{"formula": "ordered Mg0.25Cd0.75Se (110) surface", "sg": "P-43m", "case": "MgCdSe2-terminated, with Cd2Se2 beneath, from the bulk band edges", "xc": "HSE06", "valence band maximum below the vacuum level [eV]": 6.4}
{"formula": "CaV2O6 (calcium metavanadate)", "sg": "C2/m", "case": "(010) surface, CaV2O6-terminated, with CaV2O6 beneath, from the bulk band edges", "xc": "r2SCAN", "valence band maximum below the vacuum level [eV]": 7.6}
{"formula": "Al2Ga2P3As (11-20) surface", "sg": "P3m1", "case": "thickness t = 7.8 Å", "xc": "LDA", "valence band maximum below the vacuum level [eV]": 5.8}
{"formula": "monoclinic CsSnCl3", "sg": "P21/c", "case": "(010) surface, ending in SnCl over Cl, Cl and 2 Cs, from the bulk band edges", "xc": "HSE06", "valence band maximum below the vacuum level [eV]": 6.5, "experiment": "CsSnCl3 (Pm-3m): surface ionisation energy 6.44 eV (film, UPS aligned with DFT DOS)"}
{"formula": "Sn3In4O12 (20-1) surface", "sg": "P1", "case": "terminated by 2 O, with 2 O and O beneath, from the bulk band edges", "xc": "HSE06", "valence band maximum below the vacuum level [eV]": 8.2}
{"formula": "Sr2P2S6", "sg": "P21/c", "case": "(011) surface, ending in SrS over 2 S, from the bulk band edges", "xc": "r2SCAN", "valence band maximum below the vacuum level [eV]": 5.7}
{"formula": "HfZrO4", "sg": "I41md", "case": "(103) surface, ending in 2 O over HfZr (out of Hf3Zr), 2 O, 2 O and 2 O, from the bulk band edges", "xc": "r2SCAN", "valence band maximum below the vacuum level [eV]": 8.3}
{"formula": "spinel tricobalt tetrasulfide (100) surface", "case": "Co-terminated, with 2 S beneath, from the bulk band edges", "xc": "r2SCAN", "valence band maximum below the vacuum level [eV]": 5.7}
{"formula": "Ga3Na4Ge3O12Br sodalite (211) surface", "case": "terminated by a half layer of O, with O, a half layer of Na, NaGaGeO (out of NaGaGeO2) and 2 O beneath, from the bulk band edges", "xc": "r2SCAN", "valence band maximum below the vacuum level [eV]": 7.8}
{"formula": "PtK2As2 (100) surface", "sg": "Cmcm", "case": "thickness t = 6.3 Å", "xc": "LDA", "valence band maximum below the vacuum level [eV]": 1.4}
{"formula": "GaAgSeS (011) surface", "sg": "I2_12_12_1", "case": "Ag-terminated, with Se beneath, from the bulk band edges", "xc": "HSE06", "valence band maximum below the vacuum level [eV]": 6.0}
{"formula": "Ca5Sn2As6", "sg": "Pbam", "case": "(100) surface, ending in half a plane of Ca over As, from the bulk band edges", "xc": "r²SCAN+rVV10", "valence band maximum below the vacuum level [eV]": 3.2}